LiLuO2 [I4_1/amd, tetragonal] by GGA-PBE → ΔHf -2.9 eV/atom
Sc3Be4B4 [I4/mmm, tetragonal] by GGA-PBEsol → ΔHf -0.4 eV/atom
Ba2CuF6 [Cmce, orthorhombic] by r²SCAN+rVV10 → ΔHf -3.5 eV/atom
LiMgBi [P6_3mc, hexagonal] by r²SCAN+rVV10 → ΔHf -0.5 eV/atom
CsNa2Pb2Cl7 [I4/mmm, tetragonal] by r²SCAN → ΔHf -1.8 eV/atom
CeNiSn [Pnma, orthorhombic] by r²SCAN → ΔHf -0.6 eV/atom
K2AlH5 [P4/mmm, tetragonal] by HSE → ΔHf -0.3 eV/atom
rutile-type tantalum(IV) oxide by HSE → ΔHf -2.6 eV/atom
TaVC [P3m1, trigonal] by r²SCAN → ΔHf -0.6 eV/atom
SnNb3S6 [P-31m] by r²SCAN → ΔHf -1.1 eV/atom
InBO2 [R-3c, rhombohedral] by r²SCAN → ΔHf -1.8 eV/atom
CsAlTiO4 [F-43m, cubic] by GGA-PBEsol → ΔHf -2.8 eV/atom
Cs2K2HgS2 [P3m1, trigonal] by r²SCAN+rVV10 → ΔHf -1.0 eV/atom
Ti2TcRu [P4/mmm, tetragonal] by r²SCAN → ΔHf -0.7 eV/atom
Sr2Sn [Fm-3m, cubic] by r²SCAN → ΔHf -0.7 eV/atom
BaWO4 (barium tungsten oxide) [Cmcm, orthorhombic] by r²SCAN → ΔHf -2.8 eV/atom [lab value: BaWO4 (I41/a): formation enthalpy -407.7 kcal/mol (298 K)]
Zn3MnTe4 [R3m, rhombohedral] by r²SCAN → ΔHf -0.6 eV/atom
SrAgP [P-6m2] by r²SCAN+rVV10 → ΔHf -0.8 eV/atom
RuS2 (ruthenium disulphide) [P4_2/mnm, tetragonal] by GGA-PBE → ΔHf -0.3 eV/atom [lab value: RuS2 (Pa-3): formation enthalpy -205.9 kJ/mol, or -0.7113 eV/atom (298 K)]
TaGeSi [P4/nmm] by PET-OMat-S (machine-learned potential) → ΔHf -0.3 eV/atom
Li2AgVO4 [I-42m, tetragonal] by r²SCAN+rVV10 → ΔHf -2.1 eV/atom
AuAg2Sb [P3m1] by SCAN (remark: doubtful: it includes the strain energy of another functional's geometry) → ΔHf 0.1 eV/atom
Ra2MgUO6 [Fm-3m, cubic] by r²SCAN → ΔHf -3.2 eV/atom
WO2F2 (tungsten dioxydifluoride) [Cmcm, orthorhombic] by r²SCAN+rVV10 → ΔHf -2.6 eV/atom